Q: What does r²SCAN+U+rVV10 give for TiCl3 (titanium chloride) (C2/c)?
A: The elastic stiffness C11 is 49.4 GPa, the elastic stiffness C12 is 17.7 GPa, the elastic stiffness C13 is 4.7 GPa, the elastic stiffness C22 is 48.3 GPa, the elastic stiffness C23 is 5.8 GPa and the elastic stiffness C33 is 25.2 GPa.

Task: estimate the r2SCAN meta-GGA result for the Ca-Ag-Zn-In compound CaAg2ZnIn (Imm2).
Answer: CIELAB lightness L* 90, color coordinate a* -5, colour coordinate b* 11 and C* value in CIELAB color space 12

Q: What does r2SCAN meta-GGA give for the Mg-Pd-Au-Ga compound MgPdAuGa (Pmmm)?
A: The Mg-site V_zz is -0.70 ×10²¹ V/m², the Mg-site field-gradient asymmetry parameter is 0.09, the magnitude of the Mg quadrupole coupling constant is 3.35 MHz, the highest NQR transition frequency for Mg is 1.00 MHz and the Pd-site V_zz is 2.26 ×10²¹ V/m².

Q: What does r2SCAN meta-GGA give for the (10-1) surface of BaLa5Sb6 (C2/m)?
A: The work function Φ is 4.27 eV.

Q: What does r2SCAN meta-GGA give for BaPr2CoS5 (barium praseodymium cobalt sulfide) (I4/mcm)?
A: The energy offset ΔE to the next same-spin valence band is 0.17 eV.

Q: What does HSE06 hybrid DFT give for Cu2ZnSiS3Te (P1)?
A: The calculated bandgap is 1.57 eV.

Q: What does r2SCAN meta-GGA give for the Ba-Ag-Au-Zn compound Ba2Ag3AuZn4 (P-4m2)?
A: The modulus of rigidity (G) is 14.2 GPa, the elastic modulus (E) is 39.2 GPa, the Poisson coefficient is 0.38, the mass density is 7.60 g/cm3, the B is 54.3 GPa and the universal anisotropy index (5G_V/G_R + K_V/K_R − 6) is 3.1.

Task: estimate the r2SCAN meta-GGA result for the La-Ni-Cu compound La2Ni12Cu5 (R-3m).
Answer: magnetic moment at the La site -0.07 Bohr magnetons

Task: estimate the r2SCAN meta-GGA result for hexagonal PdTe (at 300 K) (remark: metallic, and in good metals electrons carry most of the heat; the lattice part leaves out scattering by electrons, so may be too high).
Answer: electronic contribution to the thermal conductivity at 300 K (Wiedemann–Franz law) 26 W/m-K, lattice thermal conductivity along the a axis 1.1 W/m-K, κ_L along b 1.1 W/m-K and lattice thermal conductivity κ_l in the c direction 1.6 W/m-K

Task: estimate the r2SCAN meta-GGA result for the Y-Zr-In compound YZrIn2 (P4/mmm).
Answer: intraband plasma frequency 4.32 eV, RMS Fermi velocity 5.16 ×10⁵ m/s, ρ·λ 14.6 ×10⁻¹⁶ Ω m², smallest principal plasma frequency 3.47 eV, maximum plasma energy ħω_p 4.69 eV and resistivity–mean free path product along the best axis 12.2 ×10⁻¹⁶ Ω m²

Q: What does r2SCAN meta-GGA give for RbVO2(SO4) (P212121) (remark: signs depend on the cell's orientation)?
A: The piezoelectric constant d14 is -5.2 pC/N, the piezoelectric constant d25 is -1.1 pC/N and the piezoelectric constant d36 is 0.6 pC/N.

Q: What does SG4 give for Rb3CuI2 (rubidium copper iodide) (Immm) (+0.5% biaxial strain in the (001) plane)?
A: The volume per atom is 48.3 Å3/atom.

Q: What does r2SCAN meta-GGA give for MgGeP2 (I-42d) (remark: signs depend on the cell's orientation)?
A: The piezoelectric constant d14 is 2.1 pC/N and the piezoelectric constant d36 is 4.6 pC/N.

Q: What does r2SCAN meta-GGA give for CaRu2Ge2 (calcium ruthenium germanide) (I4/mmm)?
A: The ω_max is 285 cm^-1, the average phonon frequency ⟨ω⟩ is 184 cm^-1, the Debye characteristic temperature from the first moment of the phonon spectrum is 353 K, the width of the largest phonon bandgap is 0 cm^-1, the energy of zero-point lattice vibrations is 34.2 meV atom⁻¹ and the c_V(298 K) is 0.299 J/g·K.

Q: What does HSE06 hybrid DFT give for La3GaC (lanthanum gallium carbide) (Pm-3m)?
A: The mean density of states in a window of roughly ±0.2 eV centred on E_F is 0.454 states/eV per atom, the VRH shear modulus G is 42.18 GPa, the modulus of elasticity (Hill average) is 102.2 GPa, the elastic stiffness constant C11 is 121.8 GPa, the elastic stiffness constant C12 is 27.73 GPa and the elastic stiffness constant C44 is 39.21 GPa.

Task: estimate the HSE06+D3 result for zinc-blende GaP (F-43m).
Answer: heat of formation -0.51 eV/atom
Experimentally, it has a formation enthalpy of -103.8 kJ/mol, or -0.5379 eV/atom (from red phosphorus).

Q: What does r2SCAN meta-GGA give for pyrochlore Pt2In2O7?
A: The In-site V_zz is -9.13 ×10²¹ V/m², the In-site field-gradient asymmetry parameter is 0.00, the magnitude of the In quadrupole coupling constant is 170 MHz and the highest NQR transition frequency for In is 28.4 MHz.

Q: What does r2SCAN meta-GGA give for Cu2HgSnSe2S2 (C2) (at 300 K)?
A: The frequency below which phonons contribute 50% of κ_L is 21 cm^-1 and the frequency below which phonons contribute 90% of κ_L is 71 cm^-1.

Q: What does r2SCAN meta-GGA give for YAgHg2F8 (yttrium silver mercury fluoride) (I422)?
A: The number of electrons in occupied 4d states per Ag atom is 10, the Ag 4d-band center vs. VBM (occupied states) is -0.41 eV, the number of electrons in occupied 4d states per Y atom is 0.9, the Y 4d-band center vs. VBM (occupied states) is -4.71 eV, the number of electrons in occupied 5d states per Hg atom is 9.9 and the Hg 5d-band center vs. VBM (occupied states) is -5.24 eV.

Q: What does r²SCAN+rVV10 give for SrIr2O5 (P-1)?
A: The largest atomic magnetic moment is 0.49 Bohr magnetons, the μ_0M_s is 0.00 T and the energetic preference for ferromagnetism over the lowest-lying alternative ordering is -10 meV per magnetic atom.

Q: What does r2SCAN meta-GGA give for NbVMn2 (Fm-3m)?
A: The modulus of rigidity (G) is 59.5 GPa, the elastic modulus (E) is 149 GPa, the Poisson coefficient is 0.25, the mass density is 7.37 g/cm3, the B is 98.4 GPa and the universal anisotropy index (5G_V/G_R + K_V/K_R − 6) is 0.02.

Task: estimate the r2SCAN meta-GGA result for Ba3Pd4Al2 (C2/m).
Answer: elastic stiffness C11 64.9 GPa, elastic stiffness C12 39.7 GPa, elastic stiffness C13 30.2 GPa, elastic stiffness C22 89.9 GPa, elastic stiffness C23 35.5 GPa and elastic stiffness C33 58.4 GPa

Task: estimate the r²SCAN+U result for Ni2TiO4 (nickel titanium oxide) (Cmmm).
Answer: heat of formation -2.03 eV/atom

Task: estimate the BLYP result for NaSmP2S6 (P21/c).
Answer: volume per atom 25.0 Å3/atom
When NaSmP2S6 (P21/c) is measured, the volume is 21.80 Å³/atom (diffraction).

Task: estimate the r2SCAN meta-GGA result for Ru2Si in contact with Ga2AsSb(001).
Answer: interface energy E_int 0.71 J/m2

Task: estimate the r²SCAN shifted to the HSE06 gap result for CuIn5S8 (copper indium sulfide) (P-42m).
Answer: calculated onset energy in excess of the band gap E_g 0.05 eV, absorption threshold for vertical transitions at α = 10 μm⁻¹ 2.82 eV, α at 589 nm (direct transitions only) 4.1 per μm and ideal solar cell efficiency η (thickness L = 0.5 μm, direct absorption) 29.2 %

Task: estimate the r2SCAN meta-GGA result for the Y-Au-Zn compound YAuZn4 (Cmcm).
Answer: bulk resistivity times mean free path along the axis where the product is largest 16.9 ×10⁻¹⁶ Ω m²

Q: What does r2SCAN meta-GGA give for Ti3Mn3C (titanium manganese carbide) (Fd-3m)?
A: The magnetic moment is 0.28 μB/atom.

Task: estimate the r2SCAN meta-GGA result for TaBO4 (I41/amd) (temperature: 300).
Answer: lattice thermal conductivity κ_L in the c direction at 300 K from the phonon BTE with the r2SCAN functional 52.04 W/m-K

Task: estimate the r2SCAN meta-GGA result for a chemically disordered alloy of (Al0.875Sc0.125)2O3 (R-3c).
Answer: average Al–O bond length 1.93 Å and average Sc–O bond length 2.06 Å

Task: estimate the r2SCAN meta-GGA result for Ag3HfF8 (silver hafnium fluoride) (Pm-3m).
Answer: bare intraband plasma frequency ħω_p 0.88 eV, lowest plasmon frequency 0.80 eV, spectral width of the transmission window above the plasmon 2.09 eV, solar absorptance α_s (opaque) 91 %, fraction of daylight transmitted by a 10-nm-thick film 97 % and absorptive part ε_2 of the interband dielectric function averaged from 800 to 2500 nm 0.42

Task: estimate the r2SCAN meta-GGA result for the Ag-In-Ga compound Ag10In6Ga (P-31m).
Answer: calculated bandgap 0.00 eV